Within SevenNet-0 (machine-learned potential), barium iridium fluoride (BaIrF₆) (R3̄m) is found to have a c44 of 13.44 GPa, a VRH Poisson's ratio of 0.382, a polycrystalline longitudinal sound velocity of 3.254 km/s, an aggregate shear-wave velocity V_S of 1.423 km/s and a Debye characteristic temperature from elastic data of 191.6 K.

Within r2SCAN, Al₅As₃P₂ (R3m) is found to have a minimum optical phonon frequency ω_min at the Γ point (imaginary modes negative) of 58.25 cm-1.

intermetallic RhNi₄ (I4/m) was studied in r2SCAN, where its lattice parameter a equals 5.641 Å, its c-axis lattice parameter equals 3.553 Å, its mass density equals 9.919 g/cm^3, its average distance from each atom to its closest neighbor equals 2.481 Å and its minimum atomic pair distance r_min equals 2.471 Å.

tantalum arsenide (TaAs) (I4₁md) was studied in r2SCAN + SOC (remark: The undoped crystal's own electrons and holes change the coefficient by 10 μV/K or more up to 10²⁰ per cm³ at 300 K, up to 10²⁰ at 600 K and up to 10²¹ at 900 K, and the second set's often at heavier doping and lower temperature too. Those values, of which some even have their sign reversed, hang on the overlap, and on giving electrons and holes the same relaxation time. r2SCAN can close a real gap. HSE06 gives these bands no gap), where its undoped electrical conductivity over relaxation time along the a axis at room temperature equals 16 ×10¹⁸ per Ω m s, its undoped electrical conductivity over relaxation time along the a axis at 600 K equals 32 ×10¹⁸ per Ω m s, its undoped electrical conductivity over relaxation time along the a axis at 900 K equals 48 ×10¹⁸ per Ω m s, its σ_cc/τ at zero doping and T = 300 K equals 5.7 ×10¹⁸ per Ω m s, its σ_cc/τ at zero doping and T = 600 K equals 12 ×10¹⁸ per Ω m s and its σ_cc/τ at zero doping and T = 900 K equals 19 ×10¹⁸ per Ω m s.

Within r2SCAN, intermetallic Zr₂RhIr (Cmcm) is found to have a principal EFG component V_zz at the Rh site of -7.94 ×10²¹ V/m² and an asymmetry parameter of the electric field gradient at Rh of 0.74.

magnesium germanide (Mg₂Ge) (P6̄2m) was studied in HSE06, where its theoretical band gap equals 0.0 eV. Experiment gives Mg2Ge (Fm-3m) a band gap of 0.54 eV (polycrystal).

Within r2SCAN+rVV10 with HSE06 band edges, substitutional C on the Bi site (C(Bi)) in intermetallic LaPdBi (F4̄3m) (in the growth that favours it most) is found to have a formation energy (E_F = E_g/2) of 4.30 eV.

Hg2Pd3 (C2/m) (on the lattice of Hg2Ag3) was studied in r2SCAN (remark: without LO-TO splitting), where its highest optical phonon frequency at Γ equals 123 cm-1.

barium calcium magnesium bromide (BaCaMgBr₆) (P3̄1c) was studied in r2SCAN+rVV10, where its energy above the ground-state hull equals 52 meV/atom, its cohesive energy E_c equals 3.82 eV atom⁻¹ and its mass density equals 3.72 g/cm^3.

Within r2SCAN+rVV10 and r2SCAN, Mo₂S₃Se (P3m1) is found to have a dimensionless Fröhlich hole–phonon coupling constant of 0.019, an E_b (hole polaron) of 0.73 meV and a m* (hole polaron) of 0.82 m_0.

Within r2SCAN+rVV10, Ge₃₀Te₅₀S₂₀ glass (remark: a learned potential made the glass; this method failed its lab check; its conductivities tend to be low) is found to have a thermal conductivity at room temperature from Allen-Feldman theory of 0.127 W m-1 K-1 and a thermal diffusivity a (T = 300 K) of 0.104 mm²/s.

intermetallic ZrPtIn (P6̄2m) was studied in PBEsol, where its c33 equals 185.4 GPa, its c44 equals 84.13 GPa, its VRH Poisson's ratio equals 0.314, its polycrystalline longitudinal sound velocity equals 4.600 km/s, its aggregate shear-wave velocity V_S equals 2.396 km/s and its Debye characteristic temperature from elastic data equals 298.5 K.